Task: estimate the r2SCAN+rVV10 result for Ba2SiTe2Se2 (No. 11).
Answer: elastic constant (C11) 49.7 GPa, elastic constant (C12) 17.2 GPa, elastic constant (C13) 21.8 GPa, elastic constant (C22) 60.8 GPa, elastic constant (C23) 17.6 GPa and elastic constant (C33) 52.5 GPa

Q: What does r2SCAN+rVV10 give for vacancy-ordered double perovskite Rb2SnBr6 (Fm-3m)?
A: The elastic constant (C11) is 24.7 GPa, the elastic constant (C12) is 13.2 GPa and the elastic constant (C44) is 12.1 GPa.
Experiment gives it a C11 of 19 GPa (Brillouin scattering / ultrasonics), a C12 of 10.4 GPa (Brillouin scattering / ultrasonics) and a C44 of 8.4 GPa (Brillouin scattering / ultrasonics).

Task: estimate the r²SCAN result for Zr2NiPdCu2In2 (No. 115).
Answer: elastic constant (C11) 225 GPa, elastic constant (C12) 74.2 GPa, elastic constant (C13) 124 GPa, elastic constant (C33) 177 GPa, elastic constant (C44) 76.5 GPa and elastic constant (C66) 29.6 GPa

Q: What does r²SCAN give for SrZn2 intermetallic (No. 141)?
A: The elastic constant (C11) is 41.2 GPa, the elastic constant (C12) is 37.3 GPa, the elastic constant (C13) is 38.4 GPa, the elastic constant (C33) is 54.0 GPa, the elastic constant (C44) is 16.0 GPa and the elastic constant (C66) is 18.3 GPa.

Q: What does r²SCAN give for Ba3SrSi2 (Pmc21)?
A: The elastic constant (C44) is 13.7 GPa, the elastic constant (C55) is 18.3 GPa and the elastic constant (C66) is 7.9 GPa.

Q: What does r2SCAN+rVV10 give for TeSe (No. 139)?
A: The elastic constant (C11) is 115 GPa, the elastic constant (C12) is 102 GPa, the elastic constant (C13) is 14.7 GPa, the elastic constant (C33) is 100 GPa, the elastic constant (C44) is 8.5 GPa and the elastic constant (C66) is 48.5 GPa.

Q: What does r²SCAN give for SrYPd2In4 intermetallic (No. 38)?
A: The elastic constant (C11) is 96.8 GPa, the elastic constant (C12) is 71.3 GPa, the elastic constant (C13) is 49.5 GPa, the elastic constant (C22) is 119 GPa, the elastic constant (C23) is 53.1 GPa and the elastic constant (C33) is 96.4 GPa.

Task: estimate the r²SCAN result for SrHfO3 (strontium hafnium oxide) (No. 74).
Answer: elastic constant (C44) 88.1 GPa, elastic constant (C55) 66.7 GPa and elastic constant (C66) 81.9 GPa

Q: What does r²SCAN give for Zr6NiZn2 (P-62m)?
A: The elastic constant (C11) is 172 GPa, the elastic constant (C12) is 80.0 GPa, the elastic constant (C13) is 66.8 GPa, the elastic constant (C33) is 166 GPa and the elastic constant (C44) is 39.0 GPa.

Task: estimate the r²SCAN result for TiFeIrAl intermetallic (No. 216).
Answer: elastic constant (C11) 414 GPa, elastic constant (C12) 139 GPa and elastic constant (C44) 150 GPa

Q: What does r2SCAN+rVV10 give for La4FeBi2 intermetallic (No. 139)?
A: The elastic constant (C11) is 94.1 GPa, the elastic constant (C12) is 27.2 GPa, the elastic constant (C13) is 38.1 GPa, the elastic constant (C33) is 96.7 GPa, the elastic constant (C44) is 23.2 GPa and the elastic constant (C66) is 41.2 GPa.

Task: estimate the r²SCAN result for Y6Rh5Ga intermetallic (No. 71).
Answer: elastic constant (C11) 154 GPa, elastic constant (C12) 84.3 GPa, elastic constant (C13) 80.4 GPa, elastic constant (C22) 155 GPa, elastic constant (C23) 81.8 GPa and elastic constant (C33) 158 GPa

Task: estimate the r²SCAN result for SrAl2Si2O8 (C2/c).
Answer: elastic constant (C11) 161 GPa, elastic constant (C12) 41.6 GPa, elastic constant (C13) 71.0 GPa, elastic constant (C22) 196 GPa, elastic constant (C23) 53.4 GPa and elastic constant (C33) 136 GPa

Task: estimate the r²SCAN result for La5AgAu4 (P4/mmm).
Answer: elastic constant (C11) 91.8 GPa, elastic constant (C12) 55.2 GPa, elastic constant (C13) 55.1 GPa, elastic constant (C33) 93.4 GPa, elastic constant (C44) 19.7 GPa and elastic constant (C66) 20.0 GPa

Task: estimate the r²SCAN result for ScMn6P4 (scandium manganese phosphide) (No. 187).
Answer: elastic constant (C11) 247 GPa, elastic constant (C12) 58.6 GPa, elastic constant (C13) 65.6 GPa, elastic constant (C33) 203 GPa and elastic constant (C44) 98.5 GPa

Q: What does r²SCAN give for Ba8Sr6Ni (R-3)?
A: The elastic constant (C15) is 3.2 GPa.

Task: estimate the r2SCAN+rVV10 result for GaAl2Te3 (gallium aluminum telluride) (No. 12).
Answer: elastic constant (C11) 28.5 GPa, elastic constant (C12) 16.7 GPa, elastic constant (C13) 11.0 GPa, elastic constant (C22) 77.3 GPa, elastic constant (C23) 8.1 GPa and elastic constant (C33) 56.6 GPa

Task: estimate the r²SCAN result for CaTaNbO6 (P-31c).
Answer: elastic constant (C11) 275 GPa, elastic constant (C12) 142 GPa, elastic constant (C13) 59.0 GPa, elastic constant (C33) 110 GPa, elastic constant (C44) 44.4 GPa and elastic constant (C15) 13.8 GPa

Q: What does r²SCAN give for HoMoO4F (No. 14)?
A: The elastic constant (C44) is 39.0 GPa, the elastic constant (C55) is 43.7 GPa, the elastic constant (C66) is 41.4 GPa, the elastic constant (C15) is -2.5 GPa, the elastic constant (C25) is 4.2 GPa and the elastic constant (C35) is -12.2 GPa.

Q: What does r²SCAN give for Ru4RhGa5 intermetallic (No. 123)?
A: The elastic constant (C11) is 335 GPa, the elastic constant (C12) is 165 GPa, the elastic constant (C13) is 167 GPa, the elastic constant (C33) is 342 GPa, the elastic constant (C44) is 113 GPa and the elastic constant (C66) is 118 GPa.

Q: What does r²SCAN give for La3MgC (lanthanum magnesium carbide) (No. 12)?
A: The elastic constant (C11) is 68.6 GPa, the elastic constant (C12) is 19.6 GPa, the elastic constant (C13) is 24.3 GPa, the elastic constant (C22) is 79.7 GPa, the elastic constant (C23) is 25.6 GPa and the elastic constant (C33) is 44.0 GPa.

Q: What does r²SCAN give for Sr2CuNiN2 (strontium copper nickel nitride) (No. 47)?
A: The elastic constant (C44) is 41.9 GPa, the elastic constant (C55) is 34.7 GPa and the elastic constant (C66) is 27.1 GPa.

Q: What does r²SCAN give for Ti6VRh5 intermetallic (No. 65)?
A: The elastic constant (C11) is 272 GPa, the elastic constant (C12) is 155 GPa, the elastic constant (C13) is 171 GPa, the elastic constant (C22) is 275 GPa, the elastic constant (C23) is 168 GPa and the elastic constant (C33) is 249 GPa.

Q: What does r²SCAN give for YPt5Al intermetallic (No. 123)?
A: The elastic constant (C11) is 257 GPa, the elastic constant (C12) is 159 GPa, the elastic constant (C13) is 143 GPa, the elastic constant (C33) is 242 GPa, the elastic constant (C44) is 73.2 GPa and the elastic constant (C66) is 106 GPa.